compound  symmetry  case  observed  method  result
barium monoferrite (BaFe2S4)  -  -  -  r2SCAN meta-GGA  density 3.90 g/cm³; energy above competing phases 9 meV/atom; cohesive energy 4.48 eV/atom
orthorhombic CdEuGeS4  No. 40  on the r2SCAN structure  band gap = 2.5 eV  CAM-B3LYP  theoretical band gap 5.17 eV
B1 FRb  -  valence-band holes  -  HSE06 + spin-orbit coupling  highest power factor over relaxation time (300 K) 68 ×10¹⁰ W/(m K² s); highest power factor over relaxation time (600 K) 92 ×10¹⁰ W/(m K² s); highest power factor over relaxation time (900 K) 93 ×10¹⁰ W/(m K² s)
tetragonal manganese silver gold sulfide MnAg2AuS4  No. 121  -  -  DFT (PBEsol)  magnetic moment 0.24 μB/atom